[GLLB-SC] HfZr3O8 [P-4m2], +2.4% uniaxial strain along [110], other dimensions held (remark: doubtful): hole effective mass m_h* harmonically averaged over directions = 1.636 m0
[GGA-PBE] tetragonal Ni8 V1 [I4/mmm]: G-modulus = 92 GPa, E = 241 GPa
[r²SCAN] tetragonal CsAuCl3 perovskite: volume per atom = 30.6 Å³ per atom [measured: volume 30.49 Å³/atom (diffraction)]
[GGA-PBE] hexagonal thallium metal [P63/mmc], at 1 GPa: volume per atom = 30.8 Å³ per atom [measured: Tl (P63/mmc) at ambient pressure: volume 28.04 Å³/atom (5 K, diffraction)]
[SCAN] CoP4 [Immm]: average DOS within approximately ±0.2 eV of the Fermi level = 0.437 states/eV per atom
[r²SCAN+U] trirutile-type LiCoFeF6 [P42nm]: volume per atom = 11.1 Å³ per atom
[r²SCAN] Li5YS4 [R3m]: magnetic moment = 0.00 μB per atom
[r²SCAN+rVV10] monoclinic K1 O8 P2 Ta1 [C2/m]: ρ = 3.93 g/cm³, decomposition energy (negative if stable) = -5 meV atom⁻¹, cohesive energy = 5.96 eV/atom
[HSE] orthorhombic As1 In3 S3 [Amm2]: theoretical electronic band gap = 1.51 eV
[GGA-PBEsol] cubic Ni1 Sc1 [Pm-3m], at 4 GPa (remark: without LO-TO splitting): highest phonon wavenumber at q = 0 (without LO–TO splitting) = 213 cm-1
[GGA-PBEsol] tetragonal As2 Mn4 Zr1 [P42/mnm]: ρ = 8.29 g/cm³, density of states at the Fermi level = 0.70 per eV per atom
[VASP (PBEsol with hybrid band edges)] MoS2 grown at 700 °C (anion share 0.1) with Ta at a doping level of 10^19 cm⁻³: base-10 logarithm of the hole concentration per cm³ = 17.72, acceptor binding energy = 0.190 eV, chemical potential excess over saturation = -0.600 eV
[GFN1-xTB (tight binding)] tetragonal Si5 Sn1 [I-4m2], +1.5% biaxial strain in the (001) plane: E(ε) − E(0) = 3.538 meV atom⁻¹, ⟨σ_∥⟩ (tension positive) = 1.602 GPa
[GGA-PBEsol] trigonal C1 N1 Nb1 Ti1 [P3m1]: enthalpy of formation = -0.84 eV/atom
[r²SCAN+rVV10] cubic Hf1 Se4 Tl4 [P-43m]: magnetic moment = 0.00 μB per atom
[r²SCAN] monoclinic Fe2 K1 Rb1 S4 [C2]: volume per atom = 26.1 Å³ per atom